DFT results

formula  space group  method  bulk modulus B [GPa]  measured
TbNiGa  Pnma  r²SCAN  98  -
two-layer pseudowollastonite (CaSiO3)  C2/c  r²SCAN  89  bulk modulus = 76 GPa (single crystal, single-crystal XRD in diamond anvil cell to 13.6 GPa)
Ca6PdSi2  P-62m  r²SCAN+rVV10  41  -
Hf5Cu3  P4/mmm  r²SCAN  126  -
La3IrIn3Ge2  P-62m  r²SCAN  79  -
Au4Sn3Bi  Cmmm  r²SCAN  81  -
TiV2O4  Fd-3m  r²SCAN+U  181  -
Ba3Y4O9  R-3  MACE-MPA-0+D3(BJ) (machine-learned potential)  106  -